Computed values

1. tetragonal AlHf2 (#140): r2SCAN plasma frequency along the a axis 3.1 eV, ωp (E ∥ c) 4.7 eV
2. orthorhombic Ir3Ni (#44): r2SCAN elastic constant C44 96.2 GPa, elastic constant C55 171 GPa, elastic constant C66 97.9 GPa
3. hexagonal Ga2AuMg6 (#189): r2SCAN Im ε_inter at ħω = 0.5 eV 114, Im ε_inter at ħω = 0.75 eV 67, Im ε_inter at ħω = 1 eV 44, Im ε_inter at ħω = 1.25 eV 39, Im ε_inter at ħω = 1.5 eV 45, Im ε_inter at ħω = 2 eV 25
4. trigonal CaI2 (#164), geometry from r2SCAN plus rVV10 nonlocal correlation: CAM-B3LYP computed smallest direct gap 7.94 eV
5. rhombohedral InLaS2 (#160): PBEsol lowest optical phonon frequency at Γ (imaginary shown as negative) 44.07 1/cm
6. monoclinic Gd2O3 (C2/m), O 1s core level: HSE06 core-level-to-VBM binding energy difference 526.03 eV
7. monoclinic C2H9Ag2N2S3Sb (#7): r2SCAN and r2SCAN+rVV10 optical permittivity ε_opt 4.79, ionic contribution to the dielectric constant 3.00, refractive index (RI) 2.19, Δn 0.348, sub-bandgap reflectance 0.139, high-frequency polarizability α∞ 31.2 Å³ per formula unit
8. LaTa3O9 (Pnma): r2SCANh volume 12 A^3/atom [expt.: volume = 12.11 Å³/atom (diffraction)]
9. Ca2Ni2Sn3 (C2/m): r2SCAN EFG Vzz (Ca) -1.77 ×10²¹ V/m², electric field gradient asymmetry η at the calcium nucleus 0.57, unsigned quadrupole coupling constant (QCC) of Ca 1.75 MHz, highest nuclear quadrupole resonance frequency of calcium 0.361 MHz, EFG Vzz (Ni) 3.22 ×10²¹ V/m², electric field gradient asymmetry η at the nickel nucleus 0.98
10. Cu2AlSe3 (Imm2), face: (1 0 0): r2SCAN+rVV10 contribution of {100} to the surface area of the equilibrium crystal shape (ECS) 22 %
11. CaZn3O4 (Pm-3m): DD-RSH-CAM with spin-orbit coupling computed band gap Eg 3.4 eV
12. orthorhombic Al2Ga3P3S3 (#25): r2SCAN optical permittivity ε_opt 6.55, ionic contribution to the dielectric constant 2.64, refractive index (RI) 2.56, Δn 0.117, sub-bandgap reflectance 0.192, high-frequency polarizability α∞ 36.1 Å³ per formula unit
13. triclinic C14H14N2O4S (#2): r2SCAN+rVV10 EFG Vzz (S) 6.77 ×10²¹ V/m², electric field gradient asymmetry η at the sulfur nucleus 0.13, unsigned quadrupole coupling constant (QCC) of S 11.4 MHz, highest nuclear quadrupole resonance frequency of sulfur 5.70 MHz
14. monoclinic NiY2Ge (#11): r2SCAN G 44.5 GPa, Young's modulus 113 GPa, negative ratio of transverse to axial strain 0.27, density 5.90 g/cm³, bulk modulus −V(∂P/∂V) 83.0 GPa, AU 0.44
15. Sn2O3 (R-3): HSE06 computed Eg^dir 3.474 eV
16. monoclinic Ru2Eu5O12 (#12), calculated at 600 K: r2SCAN phonon frequency below which 50% of the heat is carried 59 1/cm, phonon frequency below which 90% of the heat is carried 220 1/cm
17. monoclinic NbInO4 (#13): r2SCAN, quasi-harmonic to first order mean linear thermal expansion coefficient at 300 K from r2SCAN 4.5 10⁻⁶/K, r²SCAN mean coefficient of linear thermal expansion (CLTE) between 300 and 1000 K 5.7 10⁻⁶/K, mode-averaged Grüneisen parameter at 300 K calculated with the r²SCAN functional 0.92, αV BT (300 K, r²SCAN) 2.39 MPa/K
18. olivine-type ErNaGeO4, calculated at 300 K: r2SCAN phonon thermal conductivity 4.8 W/mK, lattice contribution to thermal conductivity in the isotopically pure limit 4.9 W/mK, phonon thermal conductivity for a grain size of 100 nm 3.2 W/mK, thermal diffusivity due to phonons 2.0 mm²/s, heat capacity at constant volume (Cv) 2.38 MJ/(m³ K), mode-heat-capacity-weighted average anharmonic linewidth as a percentage of frequency 2.0
19. orthorhombic Mn2AsP (#59): r2SCAN unsigned quadrupole coupling constant (QCC) of As 15.0 MHz, highest nuclear quadrupole resonance frequency of arsenic 7.66 MHz, EFG Vzz (P) 1.51 ×10²¹ V/m², electric field gradient asymmetry η at the phosphorus nucleus 0.92
20. Sr2P2S6·10H2O (P-1): r2SCAN+rVV10 ΔHf -1.1 eV atom⁻¹
21. half-Heusler VFeSb(100) covered by cubic LuS(100): r2SCAN+rVV10 with HSE06 band edges (remark: this method failed a lab check: a barrier's change between two metals on one substrate) Schottky barrier height for electrons 0.73 eV, Schottky barrier height for holes 0.71 eV
22. K2PrCl5 (Pnma): r2SCAN+rVV10 rms displacement u_rms of K along [100] at T = 298 K 0.152 Å, root-mean-square displacement of potassium atoms along b at 298 K 0.143 Å, √⟨u_c²⟩ of K at 298 K 0.158 Å, rms displacement u_rms of Pr along [100] at T = 298 K 0.124 Å, root-mean-square displacement of praseodymium atoms along b at 298 K 0.100 Å, √⟨u_c²⟩ of Pr at 298 K 0.111 Å
23. orthorhombic Sc2SrO4 (#63), conduction-band electrons: r2SCAN+SOC thermopower at 600 K for a doping level of 1e+18 cm⁻³ -565 μV K⁻¹, thermopower at 600 K for a doping level of 1e+19 cm⁻³ -368 μV K⁻¹, thermopower at 600 K for a doping level of 1e+20 cm⁻³ -181 μV K⁻¹, thermopower at 600 K for a doping level of 1e+21 cm⁻³ -57 μV K⁻¹
24. tetragonal InY3 (#139): r2SCAN Y 4d PDOS at EF (states/eV/Y atom) 0.82, In 5s PDOS at EF (states/eV/In atom) 0.006, In 5p PDOS at EF (states/eV/In atom) 0.14